Calculated properties

Compound	Symmetry	experiment	Functional	Optical anisotropy Δn	Optical refractive index
BeSiP2	P-4m2	-	r²SCAN, of the electrons alone, at long wavelengths	0.014	2.946
LiCl	P63mc	LiCl (Fm-3m): refractive index = 1.662 (at 589.3 nm, immersion method)	r²SCAN, of the electrons alone, at long wavelengths	0.008	1.546
AlLiS3Zn	Cc	-	r²SCAN, of the electrons alone, at long wavelengths	0.037	2.110
O5TiW	I-4	-	r²SCAN+U, of the electrons alone, at long wavelengths	0.053	2.374